Computed values

DFT (r2SCAN) run on EuBi2O4Br (#123), at 300 kelvin finished: frequency below which heat is carried (50%) = 57 cm-1, frequency below which heat is carried (90%) = 289 cm-1
r2SCAN+U run on Na2NiNpO6 (#139) finished: Curie Weiss temperature = 30 K
r2SCAN, at 300 K with vibrations run on α-Zn2V2O7 finished: volume at 300 K with vibrations by r2SCAN = 13.24 Å³ per atom [lab value: Zn2V2O7 (C2/m): volume = 12.71 Å³/atom (diffraction)]
r2SCAN with spin–orbit coupling run on PtTiS4 (#10) finished: valence split off energy = 0.16 eV, valence spin splitting = 0.00 meV, valence spin splitting coefficient α = 0.00 eV Å, conduction spin splitting = 0.00 meV, conduction spin splitting coefficient α = 0.00 eV Å
HSE06+D3 run on Na2CuAgH4 (#31) finished: net moment = 0.00 μB per atom
DFT (r2SCAN) run on B4C (#8) finished: vibrational free energy (50 K) = 140 meV/atom, vibrational free energy (100 K) = 140 meV/atom, vibrational free energy (200 K) = 138 meV/atom, vibrational free energy (298 K) = 135 meV/atom, vibrational free energy (600 K) = 102 meV/atom, vibrational free energy (1000 K) = 15 meV/atom
DFT (r2SCAN) run on Al3NP2 (#156), neutral aluminum vacancy (V_Al) (site 6 of 6), cell size N_atoms = 48 (remark: doubtful: the moment doesn't fit the electron count, so bands are partly filled on this k-mesh) finished: net spin moment of the cell = 1.991 μB, largest spin moment on one atom = 0.437 μB
r2SCAN+rVV10 with HSE06 band edges run on MgS(100)/CaTiO3(001) heterostructure finished: valence offset (film less substrate) = 2.11 eV, conduction offset (film less substrate) = 2.02 eV
DFT (r2SCAN) run on MgCdHg2Te4 (#111) finished: mean electron mass = 0.07 electron masses
hybrid DFT (HSE06) run on CuSbTe2 (Pnma) finished: calculated least direct gap = 1.06 eV, calculated band gap with spin-orbit coupling = 0.63 eV, calculated least direct gap with spin-orbit coupling = 0.83 eV
r2SCAN+rVV10 with HSE06 band edges run on F-43m InAs(110) on Fm-3m PbTe(100) finished: valence offset (film less substrate) = -0.184 eV, conduction offset (film less substrate) = -0.279 eV
hybrid DFT (HSE06) run on CeUSbN2 (#107) finished: calculated band gap = 0.00 eV